Simulation summary

We ran r²SCAN+U on Sr3VSi2O8 [P-3m1] and found that its K/G is 1.68, its longitudinal speed of sound is 6.58 km/s, its transverse sound velocity is 3.79 km/s, its average sound velocity is 4.21 km/s, its characteristic Debye temperature Θ is 533 K and its minimum lattice thermal conductivity κ_min is 1.4 W/mK.

When Si on N's site in Ca3N2 [R-3c] is calculated with DD-RSH-CAM, the (+/0) donor level above the valence band is 0.89 eV and the (+/0) donor level below the conduction band is 1.13 eV.

When electrons in BiGaO3 [P4mm] is calculated with r²SCAN with spin–orbit coupling, the Seebeck coefficient at room temperature and a carrier concentration of 1e+18 cm⁻³ is -377 μV K⁻¹, the Seebeck coefficient at room temperature and a carrier concentration of 1e+19 cm⁻³ is -188 μV K⁻¹ and the Seebeck coefficient at room temperature and a carrier concentration of 1e+20 cm⁻³ is -57 μV K⁻¹.

When Cr3Pt [Pm-3m] is calculated with HSE, the average DOS within approximately ±0.2 eV of the Fermi level is 0.534 states/eV per atom and the average Fermi velocity is 7.249 10⁵ m/s.

We ran r²SCAN on AgRuTeO6 [P-31c] and found that its in-plane (ab) hole effective mass is 3.2 m0 and its effective mass of holes in the c direction is 1.4 m0.

We ran r²SCAN+rVV10 on Ba2GeAsN [P21/m] and found that its pressure coefficient of the band gap dE_g/dP is 30.0 meV/GPa, its theoretical hydrostatic deformation potential of the gap (dE_g/dlnV) is -1.34 eV, its theoretical logarithmic volume derivative of the minimum direct bandgap is -0.11 eV and its B is 44.7 GPa.

When dicesium tin hexaiodide double perovskite (111) (outermost layer CsI3, subsurface Sn, from the bulk band edges) is calculated with HSE, the surface ionization potential (IP) is 6.17 eV. Experimentally, Cs2SnI6 (Fm-3m) has a surface ionisation energy of 5.94 eV (powder, 300 K, UPS).

We ran r²SCAN with spin–orbit coupling on holes in SiSe2 [I4/mcm] and found that its Seebeck coefficient at 900 K and a carrier concentration of 1e+18 cm⁻³ is 706 μV K⁻¹, its Seebeck coefficient at 900 K and a carrier concentration of 1e+19 cm⁻³ is 508 μV K⁻¹, its Seebeck coefficient at 900 K and a carrier concentration of 1e+20 cm⁻³ is 313 μV K⁻¹ and its Seebeck coefficient at 900 K and a carrier concentration of 1e+21 cm⁻³ is 138 μV K⁻¹.